Values from experiment

According to lab measurements, Be (P63/mmc, along c, 293 K) has a resistivity of 4.19 μΩ cm.